Simulation summary

r²SCAN predicts that As2CuSc [P4/nmm] has an imaginary part of the interband dielectric function at 3 eV of 16 and an imaginary part of the interband dielectric function at 5 eV of 8.6.

r²SCAN predicts that Ga2Hf3Ta [Fmm2] has a number of 4p electrons per gallium atom in filled states of 2.5 and an occupied Ga 4p band center relative to the Fermi level of -2.58 eV.

LAK gives MoNb4 [R-3m] a computed Eg of 0.00 eV.

r²SCAN predicts that CaLu2O4 [Fd-3m] (at 300 K) has a frequency at 50% cumulative lattice thermal conductivity of 47 cm-1 and a frequency at 90% cumulative lattice thermal conductivity of 100 cm-1.

r²SCAN gives a (001)-oriented CCoDy surface [P42/mmc] (top layer half a plane of Dy, then CoC) a vertical relaxation of surface dysprosium (negative towards the centre of the slab) of -0.26 Å.

Measurements on Ga2La (P6/mmm) find a band gap of 0 eV (a metal, no gap). HSE gives Ga2La [Fd-3m] a computed Eg of 0.00 eV.

r2SCAN with HSE06 band edges predicts that Se on the Te site (SeTe) in ordered CuAlTe0.5Se1.5 [C2] (growth conditions giving the lowest defect formation energy) has an energy of defect formation with the Fermi level at the gap centre of -0.05 eV.

r²SCAN predicts that CsIO3 [R3m] (temperature: 300) has a κL along c at 300 K (r2SCAN-BTE) of 0.97 W m-1 K-1.

r²SCAN gives a (110)-oriented antifluorite PRh2 surface (top layer PRh2, then PRh2) a surface energy per unit area of 1.85 J m-2.

r²SCAN predicts that InMg4Sc3 [Immm] has an atomic volume of 22.8 Å3/atom.

r2SCAN+rVV10 predicts that BePRb [Pnma] has a 11 component of the elastic stiffness tensor in Voigt notation of 39.8 GPa, a 12 component of the elastic stiffness tensor in Voigt notation of 2.9 GPa, a 13 component of the elastic stiffness tensor in Voigt notation of 26.2 GPa, a 22 component of the elastic stiffness tensor in Voigt notation of 140 GPa, a 23 component of the elastic stiffness tensor in Voigt notation of 7.2 GPa and a 33 component of the elastic stiffness tensor in Voigt notation of 44.0 GPa.

r²SCAN predicts that Mg9Pd2Y [I41/amd] has a mean Bader charge on yttrium atoms of 1.41 e and a mean Bader charge on palladium atoms of -4.60 e.

HSE predicts that CuAsTe [Pnma] has a computed Eg of 0.00 eV.

r2SCAN with HSE06 band edges predicts that a Bi vacancy (VBi) in Bi2O5Sr2 [P21/m] (Wyckoff position 2e at (0.62, 0.25, 0.04)) has a number of unpaired electrons in the +3 charge state of 0.00, a number of unpaired electrons in the +2 charge state of 1, a number of unpaired electrons in the +1 charge state of 0.00, a number of unpaired electrons in the 0 charge state of 1, a number of unpaired electrons in the -1 charge state of 0.00 and a number of unpaired electrons in the -3 charge state of 0.00.

r²SCAN predicts that Mn3Zn [P4/mmm] has a magnetic polarization J of 0.76 T and a spin polarization at the Fermi level of -2 %.

Experiment gives bulk GeI2 (P-3m1) a band gap of 2.59 eV (optical measurement). MS0 gives a sheet of GeI2 [P63mc] (2 layers) a computed min. direct gap of 2.520 eV.

MACE-MPA-0 (machine-learned potential) gives Fe5Mn2Ni [Imm2] (remark: without LO-TO splitting) a highest phonon wavenumber at q = 0 (without LO–TO splitting) of 256 cm-1.

r2SCAN+rVV10 gives C2/c Bi2Se3O10(100) on Pnma MoO3(100) an interface separation energy of 0.279 J m-2, a shortest interatomic distance across the interface of 2.79 Å and an interface dipole of 0.0177 eV.

r²SCAN predicts that MgPt4Zn2Zr [P4/mmm] has a formation enthalpy of -0.84 eV atom⁻¹.

r2SCAN+rVV10 predicts that a film of Al2O3(0001) (R-3c) on HfS2(0001) (P-3m1) has an interface separation energy of 0.420 J m-2, a shortest interatomic distance across the interface of 2.64 Å and an interface dipole of 0.372 eV.

r²SCAN predicts that HfTiSbAs [P-6m2] has an intraband plasma frequency of 2.15 eV, a √⟨v_F²⟩ of 3.19 ×10⁵ m/s, a ρλ of 37.6 ×10⁻¹⁶ Ω m², a smallest principal plasma frequency of 1.86 eV, a max. plasma freq. of 2.28 eV and a best-axis ρλ of 33.2 ×10⁻¹⁶ Ω m².

r²SCAN gives Al3Au9Sr2 [C2/c] a number of 5d electrons per gold atom in filled states of 9.7, an occupied Au 5d band center relative to the Fermi level of -4.88 eV, a number of 3p electrons per aluminum atom in filled states of 2.6 and an occupied Al 3p band center relative to the Fermi level of -3.85 eV.

r2SCAN+rVV10 gives a-Si33.8Al7.4O18.8N40 (remark: a learned potential made the glass) a site-averaged Al Born charge of 2.77 e, a site-averaged N Born charge of -2.32 e, a site-averaged O Born charge of -1.97 e and a site-averaged Si Born charge of 3.23 e.

r2SCAN+rVV10 gives C10H10N4O [Cc] a hole mass mh at 2 degrees from [10−1] of 1.5 m0 and an effective mass of holes at 22° to the bc-plane normal of 47 m0.